DFT results

Formula, Symmetry, System, Functional, Remark, Result, experimental value
hexagonal InPdHo, "P6̄2m, No. 189", -, DFT-r2SCAN, -, Pd–In nearest-neighbor distance 2.75 angstrom; Ho–Pd nearest-neighbor distance 2.99 angstrom, -
pseudowollastonite-type BaGeO₃ (110) surface, -, -, DFT-r2SCAN, -, surface energy γ 0.6 J m-2, -
tetragonal Pt₂Rh₉Ni, "P4/mmm, No. 123", -, DFT-r2SCAN, -, heat of formation 0.0 eV/atom, -
C54 TiSi₂, -, -, DFT-r2SCAN, -, α_a (300 K) 9.7 ppm/K; coefficient of linear thermal expansion (CLTE) parallel to b at 300 K 11.0 ppm/K; coefficient of thermal expansion (CTE) in the c direction at 300 K 8.0 ppm/K, "linear thermal expansion coefficient 10.4 10⁻⁶/K (orthorhombic), linear thermal expansion coefficient 10.5 10⁻⁶/K (293 to 1343 K)"
rhombohedral NdKS₂, "R3̄m, No. 166", "N_S center, in the growth environment that most promotes this defect", r2SCAN+rVV10 with HSE06 band edges, further charges may be stable, defect formation energy E^f for a mid-gap Fermi level 1.41 eV, -
CsICl6, C2/c, -, r2SCAN+rVV10, -, heat of formation -0.9 eV/atom, -
monoclinic Al₂InPd₈, "C2/m, No. 12", -, DFT-r2SCAN, -, Pd–Al nearest-neighbor distance 2.50 angstrom; Pd–In nearest-neighbor distance 2.64 angstrom, -
monoclinic CSe₂, "C2/m, No. 12", NM calculation, r2SCAN+rVV10, -, calculated E_g 0.0 eV, -
rhombohedral NbCaN₂, "R3̄m, No. 166", -, DFT-r2SCAN, -, calculated E_g 0.0 eV, -
Gd2Zn2O5, Pnma, -, DFT-r2SCAN, -, magnetic moment per atom 0.0 Bohr magnetons per atom, -
tetragonal Al₁₆Co₃Hf₄, "P4/mmm, No. 123", -, DFT-r2SCAN, -, heat of formation -0.4 eV/atom, -
rhombohedral NpU₃Tl₂O₁₂, "R3̄m, No. 166", -, DFT-r2SCAN, -, magnetic moment per atom 0.2 Bohr magnetons per atom, -
rhombohedral LiO₂, "R3̄m, No. 166", -, "r2SCAN, harmonic", -, "highest phonon frequency calculated with r2SCAN 1283 cm⁻¹; r2SCAN minimum phonon frequency ω_min over cell-doubling modes (< 0 if imaginary) 89 cm⁻¹; ω_upper/ω_lower of the lowest phonon gap (r2SCAN, 1 if none) 2.22; volumetric heat capacity at 298 K in the harmonic approximation (r2SCAN) 3.55 MJ/(m³·K)", -
monoclinic CaMg₂I₆, "C2/m, No. 12", -, HSE06+D3, -, minimum optical phonon frequency ω_min at the Γ point (imaginary modes negative) 34.51 cm⁻¹, -
monoclinic Bi₂RbF₈, "C2/m, No. 12", -, DFT-r2SCAN, -, heat of formation -2.5 eV/atom, -
monoclinic MoZnO₄, "C2/c, No. 15", conduction electrons, HSE06 + spin-orbit coupling, -, largest ratio of power factor to scattering time at 300 K 8.8 ×10¹⁰ W/(m K² s); largest ratio of power factor to scattering time at 600 K 20 ×10¹⁰ W/(m K² s); largest ratio of power factor to scattering time at 900 K 28 ×10¹⁰ W/(m K² s), -
(Sc₀.₉₃₇₅Al₀.₀₆₂₅)₂O₃, "Ia3̄, No. 206", disordered solid solution, DFT-HSE06, "The cell didn't keep the structure that is given, since the atoms of one kind of site moved 0.12 Å together, so its values are those of a distorted form", calculated E_g 5.7 eV, -
FePd8Al2, C2/m, -, DFT-r2SCAN, -, plasma frequency ω_p 4.43 eV; root mean square (RMS) electron velocity on the Fermi surface 4.87 ×10⁵ m/s; resistivity–mean free path product (ρλ) 14.6 ×10⁻¹⁶ Ω m²; minimum plasma energy ħω_p 4.03 eV; largest principal value of ω_p 4.63 eV; ρ × λ (best axis) 13.4 ×10⁻¹⁶ Ω m², -
monoclinic Ti₃O₇H₂, "C2/m, No. 12", using the r2SCAN-rVV10 relaxed structure, DD-r2SCANH, -, calculated E_g 5.7 eV, "Ti3O7H2 (layered trititanate, C2/m): band gap 3.65 eV (nanostructure, UV-vis diffuse reflectance)"
monoclinic LiRbSO₄, "P2₁/c, No. 14", -, DFT-r2SCAN, -, elastic stiffness C46 0.2 GPa, -
orthorhombic RhHfAs, "Pnma, No. 62", -, DFT-r2SCAN, -, worst-axis ρ_0λ 266 ×10⁻¹⁶ Ω m², -
trigonal PdBiSbO₆, "P312, No. 149", -, DFT-r2SCAN, -, E_hull 0.0 meV per atom; cohesive energy E_c 4.05 eV/atom; crystal density 7.46 g cm⁻³; formation energy per atom including spin-orbit coupling -1.098 eV/atom, -
Pd4Au4Zn, I4/mmm, -, DFT-r2SCAN, -, worst-axis ρ_0λ 11.7 ×10⁻¹⁶ Ω m², -
tetragonal HgFe₁₃Pr₆, "I4/mcm, No. 140", -, DFT-r2SCAN, -, absolute local spin moment on Pr with SOC included and 4f moments omitted 0.28 Bohr magnetons; total spin moment without the 4f contribution (with SOC) 30.50 μB per formula unit, -
C7H5ClN2O2, P-1, -, r2SCAN+rVV10, -, elastic stiffness C45 0.0 GPa; elastic stiffness C46 -0.4 GPa; elastic stiffness C56 0.8 GPa, -
tetragonal VSrP, "P4/nmm, No. 129", -, r2SCAN+rVV10, -, magnetic moment per atom 0.0 Bohr magnetons per atom, -
TlPt2Se3, P-3m1, -, DFT-HSE06, -, calculated E_g 0.5 eV, -
monoclinic Cu₂RbFrTe₂, "Cm, No. 8", -, r2SCAN+rVV10 shifted to the HSE06 gap, -, calculated absorption onset relative to the band gap 0.46 eV; optical absorption edge at 10 μm⁻¹ (direct transitions only) 2.97 eV; 589 nm absorption coefficient due to k-conserving transitions 1.8 per μm; ideal solar cell efficiency for a 0.5 μm thick absorber with direct absorption only 23.1 %, -
BaIrCuAl5, Imm2, -, DFT-r2SCAN, -, abs(C_Q) for Cu 4.33 MHz; highest-frequency Cu NQR line 2.26 MHz, -
monoclinic FeMgCa₂O₆, "C2/m, No. 12", -, r2SCAN+U, -, Fe–O nearest-neighbor distance 1.83 angstrom; Mg–O nearest-neighbor distance 2.01 angstrom; Ca–O nearest-neighbor distance 2.35 angstrom, -
trigonal MoTiW₂S₈, "P3m1, No. 156", -, SevenNet-0 (machine-learned potential), doubtful: it includes the strain energy of another functional's geometry, heat of formation -1.0 eV/atom, -
CaNi2RuGa4, R-3m, -, DFT-r2SCAN, -, worst-axis ρ_0λ 55.5 ×10⁻¹⁶ Ω m², -